Computed values

r2SCAN+rVV10 with HSE06 band edges predicts that TiO2 (100) (P42/mnm)/cubic HfO2 (111) has a VBM of TiO2 relative to HfO2 of 0.214 eV and a CBM of TiO2 relative to HfO2 of -1.84 eV.
r2SCAN with HSE06 band edges predicts that a Zn(S) center in sphalerite (zinc sulfide) has a (+/2+) defect level above the top of the valence band of 1.74 eV, a (+/2+) defect level below the bottom of the conduction band of 1.63 eV, a (0/+) defect level above the top of the valence band of 2.06 eV and a (0/+) defect level below the bottom of the conduction band of 1.31 eV.
r2SCAN+rVV10 with HSE06 band edges gives MgTi2O5 (001)/SiSe2 (100) a VBM of MgTi2O5 relative to SiSe2 of 0.16 eV and a CBM of MgTi2O5 relative to SiSe2 of 1.95 eV.
r2SCAN+rVV10 predicts that Tl6PbCl8 in R-3 has an energy above the convex hull of 42 meV per atom, a cohesive energy (E_coh) of 3.07 eV/atom, a ρ of 6.07 g/cm^3 and a DFT+SOC formation energy of -1.135 eV/atom.
DFT-r2SCAN predicts that indium titanate in Cmcm (T = 300 K) has a κ_ph ∥ a of 5.0 W/m-K, a lattice contribution to the b-axis thermal conductivity of 4.5 W/m-K and a phonon thermal conductivity parallel to c of 7.0 W/m-K.
r2SCAN+U predicts that holmium orthoferrite perovskite (remark: 4f levels left out) has a calculated band gap of 2.70 eV. Experimentally, it has an optical gap of 2.07 eV (taking the gap as direct, at room temperature, from a Tauc plot of absorbance, on a polycrystal).
DFT-r2SCAN predicts that SrYNi2Si4 in Amm2 has a volume-normalized absorption cross section of a small nanosphere in water (400–700 nm) of 17 μm²/μm³ and a volume-normalized absorption cross section of a small nanosphere in water (700–1350 nm) of 9.5 μm²/μm³.
DFT-r2SCAN predicts that Sc5NiIn4 in P4/mmm has a mean Bader effective charge Q_B of Sc of 1.32 e, a mean Bader effective charge Q_B of Ni of -1.72 e and a mean Bader effective charge Q_B of In of -1.23 e.
r2SCAN+U+rVV10 predicts that Mg5MnI12 in C2/m has an energy above the convex hull of 0.0 meV per atom, a ρ of 4.58 g/cm^3 and a DFT+SOC formation energy of -1.142 eV/atom.
DFT-r2SCAN gives BaNb2V2O11 in R-3m an O 2p orbital occupancy per atom of 4.8 and an occupied O 2p band centre relative to the VBM of -2.17 eV.
r2SCAN+rVV10 gives AlPSe in P21/m a calculated band gap of 1.01 eV.
DFT-r2SCAN predicts that SrCaZnSi3 in Fmmm has a DOS at the Fermi level of 0.38 per eV per atom.
r2SCAN+U gives CsFe(SO4)2 in P-3 an average vibrational frequency of the cesium atoms of 59 cm^-1, an average vibrational frequency of the iron atoms of 241 cm^-1, an average vibrational frequency of the sulfur atoms of 682 cm^-1 and an average vibrational frequency of the oxygen atoms of 506 cm^-1.
DFT-r2SCAN gives Ag9GaS6 in P1 an energy above the convex hull of 0.0 meV per atom, a cohesive energy (E_coh) of 3.15 eV/atom and a ρ of 6.49 g/cm^3.
DFT-r2SCAN predicts that HfZrCSb in P63mc has an unscreened Drude plasma energy of 4.99 eV, an unscreened plasma energy (minimum over polarisation directions) of 4.08 eV, a lowest plasmon energy of 18.60 eV, a −ε_1/ε_2 at 633 nm of 0.29, a solar absorptivity of the opaque material of 43 % and a luminous transmittance T_lum for a 10 nm thin film of 33 %.
DFT-r2SCAN gives Mg5HfPt6 in Cmmm an E_form of -0.96 eV/atom.
r2SCAN+rVV10 predicts that HfSnBi in P4/nmm has a shear modulus μ of 55.5 GPa, a modulus of elasticity of 139 GPa, a Poisson's ratio σ of 0.25, a ρ of 11.5 g/cm^3, a bulk modulus of 92.3 GPa and a universal anisotropy of 0.44.
DFT-r2SCAN predicts that CaIr2Si2 in P4/nmm has a shear modulus μ of 55.6 GPa, a modulus of elasticity of 150 GPa, a Poisson's ratio σ of 0.35, a ρ of 9.54 g/cm^3, a bulk modulus of 165 GPa and a universal anisotropy of 0.18.
DFT-r2SCAN predicts that the (001) surface of YTi4N6 in Cmcm (ending in N over Ti and, on the other side, ending in YN over N) has an averaged surface energy E_surf of 1.92 J/m2 and an average isotropic surface stress (positive = tensile) of -1.8 N/m.
vdW-DF gives NaLi5O6 in R32 (remark: doubtful: it includes the strain energy of another functional's geometry) an E_form of -1.55 eV/atom.
r2SCAN+rVV10 with HSE06 band edges gives a Sb(Ge) center in Ba2GeTe2Se2 in P21/m an unpaired-spin count for q = +1 of 0.00, an unpaired-spin count for q = 0 of 1 and an unpaired-spin count for q = -1 of 0.00.
r2SCAN+U predicts that Rb2MnO3 in Cmcm has a largest sphere-integrated spin magnetic moment of 2.41 Bohr magnetons.
r2SCAN+rVV10 gives EuCuScTe3 in Cmcm a magnitude of the Cu quadrupole coupling constant of 2.92 MHz, a frequency of the uppermost Cu NQR line of 1.47 MHz, an EFG tensor eigenvalue V_zz for Sc of -0.67 ×10²¹ V/m², an EFG asymmetry parameter η at the Sc site of 0.86, a magnitude of the Sc quadrupole coupling constant of 3.56 MHz and a frequency of the uppermost Sc NQR line of 0.703 MHz.
DFT-r2SCAN predicts that Zr2CuGeSi3 in Cmcm has a magnitude of the Ge quadrupole coupling constant of 54.7 MHz and a frequency of the uppermost Ge NQR line of 9.10 MHz.